In experiments on RbMnCl3·2H2O (P-1), the volume is 16.31 Å³/atom (diffraction). When β-RbMnCl3·2H2O is calculated with r²SCAN+U, the V/N is 16.2 Å³ per atom.
We ran DFT-r2SCAN on YNi2GeSi (I4mm) and found that its hyperbolic window width is 0.00 eV and its absorptive part ε2 of the interband dielectric function averaged from 800 to 2500 nm is 26.
When C2Nb3Se4Ta (Cm, monoclinic) is calculated with r²SCAN+D3(BJ), the density of states N(E) averaged over approximately EF ± 0.4 eV is 0.222 states/eV per atom, the maximum phonon frequency at Γ (simulation cell) is 606.7 cm-1 and the ΔE_mix vs. R-3m Nb2CSe2 and R-3m Ta2CSe2 is -2.403 meV atom⁻¹.
When Cr2PdS4 (Fd-3m, cubic) is calculated with DFT-r2SCAN, the electric field gradient (EFG) Vzz at palladium nuclei is 0.00 ×10²¹ V/m², the electric field gradient (EFG) Vzz at chromium nuclei is -0.74 ×10²¹ V/m², the quadrupole asymmetry parameter for chromium is 0.00, the Cr NQCC (absolute value) is 2.68 MHz, the highest ν_NQR(Cr) is 1.34 MHz and the electric field gradient (EFG) Vzz at sulfur nuclei is 4.28 ×10²¹ V/m².
When Cu2InRuSc4 (R-3m, rhombohedral) is calculated with DFT-r2SCAN, the avg. Bader vol. (Sc) is 11.5 Å^3, the avg. Bader vol. (Ru) is 28.2 Å^3, the avg. Bader vol. (Cu) is 21.1 Å^3 and the avg. Bader vol. (In) is 28.8 Å^3.
We ran HSEsol on BeCl32Mg3Tl24 (Pm-3m, cubic) and found that its theoretical bandgap is 3.25 eV.
We ran r²SCAN, harmonic on ordered Sn0.1Ge0.5Si0.4 (I-4, tetragonal) and found that its min ω_opt(Γ) (r2SCAN, < 0 if imaginary) is 102 cm-1, its highest Γ-point phonon frequency without LO-TO splitting (r2SCAN) is 404 cm-1, its lowest cell-doubling phonon frequency (r2SCAN, negative if imaginary) is 69 cm-1, its r2SCAN most negative phonon frequency (0 if no imaginary modes) is 0 cm-1, its r²SCAN maximum phonon frequency ω_max is 404 cm-1 and its r²SCAN mean phonon frequency is 240 cm-1.
When AlCaOP (Pmc21, orthorhombic) is calculated with DFT-r2SCAN (remark: signs depend on the cell's orientation), the lattice contribution to the linear electro-optic coefficient r33 is 0.75 pm/V, the lattice contribution to the linear electro-optic coefficient r23 is 0.89 pm/V, the lattice contribution to the linear electro-optic coefficient r13 is 0.58 pm/V, the lattice contribution to the linear electro-optic coefficient r42 is 0.44 pm/V and the lattice contribution to the linear electro-optic coefficient r51 is 0.25 pm/V.
When PdS4Y6 (Cmcm, orthorhombic) is calculated with DFT-r2SCAN, the avg. Bader vol. (Y) is 17.3 Å^3, the avg. Bader vol. (Pd) is 39.8 Å^3 and the avg. Bader vol. (S) is 26.9 Å^3.
When C11H15NO (P-1, triclinic) is calculated with r²SCAN+rVV10, the electric field gradient (EFG) Vzz at oxygen nuclei is -14.5 ×10²¹ V/m², the quadrupole asymmetry parameter for oxygen is 0.38, the O NQCC (absolute value) is 9.00 MHz, the highest ν_NQR(O) is 2.63 MHz, the electric field gradient (EFG) Vzz at nitrogen nuclei is -7.22 ×10²¹ V/m² and the quadrupole asymmetry parameter for nitrogen is 0.39.
When Ga4BiAs3 (P-43m) is calculated with r²SCAN+rVV10, the mean coefficient of linear thermal expansion at 100 K is 3.4 ppm/°C, the mean coefficient of linear thermal expansion at 200 K is 6.1 ppm/°C, the mean coefficient of linear thermal expansion at 300 K is 6.9 ppm/°C, the mean coefficient of linear thermal expansion at 400 K is 7.2 ppm/°C, the mean coefficient of linear thermal expansion at 500 K is 7.3 ppm/°C and the mean coefficient of linear thermal expansion at 700 K is 7.4 ppm/°C.
When ordered Cs0.6Na0.4Br (Immm, orthorhombic) is calculated with r²SCAN with spin–orbit coupling, the valence-band spin splitting is 0.00 meV, the VB spin-splitting coefficient α is 0.00 eV Å, the magnitude of the conduction-band spin splitting is 0.00 meV and the spin-splitting parameter α of the conduction band is 0.00 eV Å.
When Cl2FFr3 (P-3m1, trigonal) is calculated with DFT-HSE06, the theoretical direct band gap is 5.78 eV, the theoretical energy gap including spin-orbit interaction is 5.49 eV and the theoretical minimum direct band gap with spin-orbit coupling is 5.66 eV.
When InPtTb (P-62m, hexagonal) is calculated with DFT-r2SCAN, the absorptive part ε2 of the interband dielectric function averaged from 800 to 2500 nm is 23.
We ran r²SCAN+rVV10 on C6H18Cl2N2O2 (P-1) and found that its shear elastic modulus is 6.8 GPa, its E is 18.1 GPa, its lateral contraction ratio ν is 0.33, its crystal density is 1.43 g/cc, its bulk modulus B is 16.7 GPa and its universal elastic anisotropy index is 1.9.
When Pt_Si in N2Si (Pa-3, cubic) (doped with 12.5% platinum) is calculated with DFT-HSE06, the length of lattice vector a is 4.477 angstrom, the average distance from the dopant site to its 6 nearest neighbors is 2.007 angstrom and the relative variation of the volume per atom is 3.953 %.
We ran r²SCAN+U+rVV10 on Cl9Tl3V2 (Cm, monoclinic) and found that its V/N is 25.3 Å³ per atom.
When the C2SiTi4 (100) surface (Cmcm, orthorhombic) (C2SiTi4 termination above C2SiTi4) is calculated with DFT-r2SCAN, the out-of-plane displacement of outer silicon atoms (positive away from the slab centre) is 0.17 angstrom and the out-of-plane displacement of outer carbon atoms (positive away from the slab centre) is -0.11 angstrom.
When MgHg3STe3 (Amm2) is calculated with DFT-PBEsol, the V/N is 31.9 Å³ per atom.
When C28H22N8O6 (P-1, triclinic) is calculated with r²SCAN+rVV10 shifted to the HSE06 gap, the direct absorption onset at α = 1 μm⁻¹ is 4.01 eV, the theoretical E_onset − Eg is 0.02 eV, the direct absorption onset at α = 10 μm⁻¹ is 4.24 eV, the α_dir(589 nm) is 0.00 per μm and the photovoltaic efficiency limit of a 0.5 μm film from direct optical transitions is 0.0 %.
We ran DFT-HSE06 on Hg5Mg2S7 (R3m, rhombohedral) (under +4.5% shear between [0001] and [1-100]) and found that its theoretical Eg (direct) is 0.985 eV, its strain energy Es is 2.615 meV atom⁻¹ and its τ_shear is 0.748 GPa.
When p-type conduction in AgS3ScSr (P21/m, monoclinic) is calculated with HSE06 with spin–orbit coupling, the (S²σ/τ)_max at T = 300 K is 6.6 ×10¹⁰ W/(m K² s), the (S²σ/τ)_max at T = 600 K is 14 ×10¹⁰ W/(m K² s) and the (S²σ/τ)_max at T = 900 K is 19 ×10¹⁰ W/(m K² s).
We ran r²SCAN+U on NiO6Y2Zn (R-3, rhombohedral) and found that its V/N is 10.7 Å³ per atom.
We ran DFT-r2SCAN on GeMnV2 (Ama2, orthorhombic) (remark: metallic, and in good metals electrons carry most of the heat) and found that its Pugh's ratio B/G is 1.35, its P-wave velocity VP is 6.11 km/s, its shear wave velocity is 3.73 km/s, its mean sound speed is 4.11 km/s, its Debye temp. is 521 K and its minimum phonon thermal conductivity is 1.4 W/(m·K).